{"formula": "tetragonal MgF₂(100) deposited on cubic GaP(110)", "xc": "r2SCAN+rVV10 with HSE06 band edges", "valence offset (film less substrate) [eV]": -6.07, "conduction offset (film less substrate) [eV]": 1.35}
{"formula": "ordoñezite (zinc antimonate)", "xc": "an optimally tuned hybrid with spin-orbit coupling", "calculated band gap [eV]": 3.48, "measured": "optical gap 3.38 eV (the weak onset of a forbidden direct transition, at an unstated temperature, from a Tauc plot, on a single crystal)"}
{"formula": "Cu2Ag5", "sg": "I4/mmm", "xc": "r2SCAN meta-GGA", "formation energy [eV/atom]": 0.07}
{"formula": "RbTl4F12", "sg": "Im-3m", "xc": "r2SCAN meta-GGA", "states at Fermi level with spin-orbit coupling [per eV per atom]": 0.07}
{"formula": "TiHfS₄", "sg": "#10", "xc": "r2SCAN+rVV10", "quadrupole coupling size (Ti) [MHz]": 7.62, "highest NQR line (Ti) [MHz]": 1.63}
{"formula": "Fe6Co2N", "sg": "I4/mmm", "xc": "r2SCAN meta-GGA", "volume [Å³/atom]": 11.2}
{"formula": "MgZr5", "sg": "Cmmm", "xc": "r2SCAN meta-GGA", "formation energy [eV/atom]": 0.05}
{"formula": "C14H12Cl2Cu2N6", "sg": "C2/c", "xc": "r2SCAN+rVV10", "formation energy [eV/atom]": -0.03}
{"formula": "cubic LiCl(100) on hexagonal ZnO(101̄0)", "xc": "r2SCAN+rVV10", "work of separation [J/m²]": 0.700, "shortest distance across [Å]": 1.91, "interface dipole [eV]": -0.253}
{"formula": "OsLuB₄", "sg": "#55", "xc": "r2SCAN meta-GGA", "reflectance (450 nm) [%]": 41, "reflectance (550 nm) [%]": 39, "reflectance (633 nm) [%]": 39, "reflectance (650 nm) [%]": 39}
{"formula": "xenotime-type holmium arsenate", "case": "at a temperature of 600 K", "xc": "r2SCAN meta-GGA", "lattice thermal conductivity (a) [W/(m K)]": 5.0, "lattice thermal conductivity (b) [W/(m K)]": 5.0, "lattice thermal conductivity (c) [W/(m K)]": 6.2}
{"formula": "Na2CaMnCl6", "sg": "R3", "xc": "HSE06 hybrid DFT", "calculated band gap [eV]": 5.83}
{"formula": "YAG (Y3Al5O12)", "sg": "Ia-3d", "case": "Cr on Y's site", "xc": "r2SCAN with HSE06 band edges", "remark": "further charges may be stable", "unpaired electrons (charge +2)": 1, "unpaired electrons (charge +1)": 2, "unpaired electrons (charge 0)": 3, "unpaired electrons (charge -1)": 4}
{"formula": "HgSn₂O₂Cl₂", "sg": "#12", "xc": "DFT-LDA", "calculated band gap [eV]": 1.70}
{"formula": "α-gallium phosphate", "case": "at a temperature of 600 K", "xc": "r2SCAN meta-GGA", "frequency below which heat is carried in 100 nm grains (90%) [cm-1]": 153}
{"formula": "C₃H₃O₃N₃", "sg": "#15", "xc": "r2SCAN+rVV10", "volume [Å³/atom]": 9.5, "measured": "volume 10.08 Å³/atom (293 K, diffraction)"}
{"formula": "Sn₂InAu", "sg": "#123", "xc": "DFT (PBEsol)", "lowest optical phonon at the zone centre (negative if imaginary) [cm⁻¹]": 41.37}
{"formula": "Sc₂GeSb", "sg": "#166", "xc": "MACE-MPA-0 (machine-learned potential)", "lowest optical phonon at the zone centre (negative if imaginary) [cm⁻¹]": 118.0}
{"formula": "K2SiCl6", "sg": "Fm-3m", "xc": "HSE06 hybrid DFT", "calculated least direct gap [eV]": 4.30, "calculated band gap with spin-orbit coupling [eV]": 4.27}
{"formula": "TiAuGa", "sg": "Cmcm", "xc": "r2SCAN meta-GGA", "magnetic moment [μB/atom]": 0.00}
{"formula": "Cd₂Au₄Sr", "sg": "#139", "xc": "r2SCAN meta-GGA", "states at the Fermi level [per eV per atom]": 0.23}
{"formula": "Mg2SnGeO6", "sg": "R3", "xc": "DD-PBE0", "calculated smallest direct gap [eV]": 6.264}
{"formula": "NbTi₂P₂", "sg": "#127", "xc": "r2SCAN meta-GGA", "colour CIELAB (L*)": 76, "colour CIELAB (a*)": 2, "colour CIELAB (b*)": 4, "colour CIELAB (C*)": 4}
{"formula": "Co₂Y₅B₆", "sg": "#166", "xc": "r2SCAN+rVV10", "surface energy of the lowest termination of the easiest face [J/m²]": 1.23, "work function of the lowest termination of the easiest face [eV]": 2.93}